crystal	symmetry	method	result	measured
Mg-Tl compound Mg2Tl	P-62m	r²SCAN-L	near-Fermi-level density of states (DOS, window half-width ≈ 0.2 eV) 0.391 states/eV per atom	-
Pd8SnBi2	Immm	r2SCAN	mean imaginary part of the interband dielectric function from 800 to 2500 nm 40	-
R-3c LaAlO3(11-20) on F-43m TiNiSn(110)	-	r²SCAN+rVV10 with HSE06 band edges	valence band discontinuity ΔEv (positive if higher in LaAlO3) -3.73 eV; conduction band discontinuity ΔEc (positive if higher in LaAlO3) 0.915 eV	-
calcium tin oxide Ca3Sn2O7	Cmc2_1	r²SCAN shifted to the HSE06 gap	threshold energy for direct absorption of 1 per micrometer 4.65 eV; theoretical absorption onset relative to the band gap 0.20 eV; threshold energy for direct absorption of 10 per micrometer 5.15 eV; direct optical absorption coefficient α at λ = 589 nm 0.00 per μm; ideal solar cell efficiency η (thickness L = 0.5 μm, direct absorption) 0.0 %	-
lithium gold sulfide Li3AuS2	Ibam	r2SCAN	K/μ 1.92; longitudinal sound velocity 3.95 km s⁻¹; sound velocity vT (shear mode) 2.19 km s⁻¹; mean acoustic wave velocity 2.44 km s⁻¹; Debye temperature (ΘD) 282 K; minimum lattice thermal conductivity 0.70 W m-1 K-1	-
yttrium magnesium nickel oxide Y2MgNiO6	R-3	r²SCAN+U	mean net atomic charge of Y from Bader analysis 2.24 e; mean net atomic charge of Mg from Bader analysis 1.75 e; mean net atomic charge of Ni from Bader analysis 1.57 e; mean net atomic charge of O from Bader analysis -1.30 e	-
H6O2ICl	R3m	PBEsol+D3(BJ)	formation energy per atom -0.94 eV/atom	-
Zn5Se4S	R3m	HSE06	theoretical Eg^dir 2.45 eV; bandgap calculated with spin–orbit coupling (SOC) 2.32 eV	ZnS0.2Se0.8 (P63mc): band gap = 2.84 eV (nanostructure, UV-vis absorption edge)